crystal; space group; system; theory; remark; result; measured
calcium-intercalated graphite (CaC₆); -; -; DFT (r2SCAN); -; "shear modulus 112 GPa; Young's modulus 276 GPa; Poisson ratio 0.23; density 2.57 g/cm³; hydrostatic bulk modulus 121 GPa; universal anisotropy index 14"; bulk modulus 119 GPa (rhombohedral, 300 K, synchrotron x-ray diffraction in diamond-anvil cell)
Cs₂ZnZrS₄ (cesium zinc zirconium sulfide); Fddd, #70; -; r²SCAN+rVV10; -; band centre from the valence band top (filled shells, S 3p) -1.27 eV; -
4H-SiC; P63mc; interstitial N next to interstitial N; hybrid DFT (HSE06); shallow levels aren't counted; lowest stable charge -2 e; -
ScAg₂ intermetallic; I4/mmm, #139; -; DFT (r2SCAN); -; net magnetic moment 0.0 μB/atom; -